Simulation summary

With r2SCAN meta-GGA, we obtain for K2MoAs2 [R-3, #148] a width of the hyperbolic range of photon energy of 0.00 eV, a chroma C* of 13, a lightness L* of 63, a redness a* of -1, a yellowness b* of -13 and a least plasma energy over polarisations of 0.89 eV.

With r2SCAN meta-GGA, we obtain for silver subfluoride (Ag2F) a formation energy of -0.85 eV per atom. When it is measured, the formation enthalpy is -212 kJ/mol.

With r²SCAN+rVV10, we obtain for CsTaSe3 [Cmc2_1, #36] a calculated band gap of 0.08 eV.

Calculations on InPd [P-6m2, #187] with PET-OMat-S (machine-learned potential) yield a lowest optical phonon at the zone centre (negative if imaginary) of 113.1 cm⁻¹.

Calculations on ordered Mg0.5Cd0.5Te [R3m, #160] with PET-OMAD-S (machine-learned potential) yield a bulk modulus of 38 GPa.

Calculations on L12 PdAu3 with PET-OMAD-S (machine-learned potential) yield a shear modulus (Hill average) of 33.49 GPa, a Young's modulus (Hill average) of 94.32 GPa, a highest zone-centre vibration of the computed cell of 171.7 cm⁻¹, an energy of mixing from Pd and Au in the Fm-3m structure of -79.92 meV/atom, a Poisson's ratio (Hill average) of 0.408 and a longitudinal speed of sound in a polycrystal of 3.485 km/s.

With GGA-PBEsol, we obtain for CaSn3 [Pm-3m] (compare: mixture) a volume in PBEsol of 25.78 Å³ per atom and a formation energy in PBEsol of -0.450 eV per atom. Experiment gives it a volume of 26.49 Å³/atom (diffraction) and a formation enthalpy of -180 kJ/mol.

With r2SCAN meta-GGA, we obtain for Cu3O4 [Pnnm, #58] a calculated band gap of 0.00 eV.

Calculations on B1 scandium monoarsenide with GGA-PBEsol yield a volume of 19.8 Å³ per atom. In the lab, it shows a volume of 20.39 Å³/atom (diffraction).

With EAM (force field), we obtain for TiTaCu2 [P-6m2, #187] a volume of 14.7 Å³ per atom.

Calculations on AuPO3 [C222_1, #20] with PBEsol, on the structure from vdW-DF3-opt2 yield an electronic permittivity in PBEsol of 3.49.

With r²SCAN+U, we obtain for Li2CoO3 [Cmc2_1, #36] a volume of 10.6 Å³ per atom.